First-principles data

## K$_{6}$HfTi$_{2}$O$_{9}$ [No. 38]
r2SCAN results
density: 3.66 g/cm³
energy above competing phases: 6 meV/atom
cohesive energy: 5.25 eV/atom

## CaCdSn [Pnma]
PBE results
volume: 27.3 Å³ per atom

## Y$_{3}$AlC$_{3}$ [No. 51]
r2SCAN+D3 results
density: 4.41 g/cm³
energy above competing phases: -6 meV/atom
states at Fermi level: 0.289 per eV per atom

## TiSiAs [P4/nmm]
rev-vdW-DF2 results
theoretical band gap: 0.00 eV

## SnPH$_{2}$I [No. 71]
r2SCAN results
theoretical Kane energy of the transition across the least direct gap: 0.18 eV
theoretical height of the onset of absorption above the band gap: 0.61 eV

## K2Ni2PdTe4 [Fddd], temperature: 300
Boltzmann equation in PET-OMat, on a structure that the potential relaxed and DFT didn't results
share of the lattice thermal conductivity that is tunnelling between modes at 300 K by the Boltzmann equation in a learned potential: 19 %
share of the heat-carrying phonons' scattering that is by four-phonon collisions at 300 K by the Boltzmann equation in a learned potential: 17 %
free path beyond which half of the heat is carried at 300 K by the Boltzmann equation in a learned potential: 7.2 nm

## TaVC [No. 156]
PBE results
density of states within about 0.2 eV of the Fermi level: 0.396 states/eV per atom
mean Fermi velocity: 2.569 10⁵ m/s

## Zr$_{2}$IrCu [No. 225]
r2SCAN results
density: 10.32 g/cm³
cohesive energy: 6.15 eV/atom
states at Fermi level: 0.78 per eV per atom

## RaBaReO4 [P4/nmm]
r2SCAN results
largest atomic moment: 1.24 μB
magnetisation: 0.00 T
lead of parallel spins over the best other order: -353 meV per magnetic atom

## In2ScN3 [P-3m1]
WC results
hole mass (harmonic mean over directions): 0.407 m_e

## GaBP2 [P-4m2], -1% biaxial strain in the (001) plane
GW (G₀W₀@PBE) results
theoretical band gap: 0.94 eV

## Rb3Mg2F7 [I4/mmm]
PBE0 results
theoretical least direct gap: 9.60 eV
density: 3.96 g/cm³
energy above competing phases: 1 meV/atom

## tetragonal SiS2 [I-42d], -3% biaxial strain in the (001) plane
GW (G₀W₀@PBE) results
theoretical smallest direct gap: 4.155 eV

## Tl$_{2}$Te$_{2}$Br [No. 139]
r2SCAN results
formation energy: -0.49 eV per atom

## MgCd3Se4 [P-43m]
r2SCAN+rVV10 results
theoretical Kane energy of the transition across the least direct gap: 10.19 eV
theoretical height of the onset of absorption above the band gap: 0.03 eV

## InGaN2 [P-4m2]
WC results
theoretical smallest direct gap: 0.311 eV
measured: In0.5Ga0.5N (alloy, wurtzite, P63mc): band gap = 1.75 eV (film, 295 K, optical absorption)

## half-Heusler HfCoBi
r2SCAN with spin-orbit coupling results
inversion energy by r2SCAN (negative if inverted): 1.87 eV

## NiZrSe$_{2}$ [No. 11]
r2SCAN results
volume: 19.7 Å³ per atom

## KNiBr$_{3}$ [No. 140]
r2SCAN+rVV10 results
density: 4.38 g/cm³
energy above competing phases: 56 meV/atom
cohesive energy: 3.21 eV/atom

## KAcTe$_{2}$ [No. 225]
r2SCAN+rVV10 results
volume: 33.9 Å³ per atom

## MnFe$_{2}$B [No. 82]
r2SCAN results
theoretical band gap: 0.00 eV

## Li2Sn [P63/mmc]
PBEsol results
lowest optical phonon at the zone centre (negative if imaginary): -39.24 cm⁻¹

## B20 CoSi [No. 198]
PBEsol results
volume: 10.5 Å³ per atom

## Hf2Rh4GaSb [P4/mmm]
r2SCAN results
formation energy: -0.85 eV per atom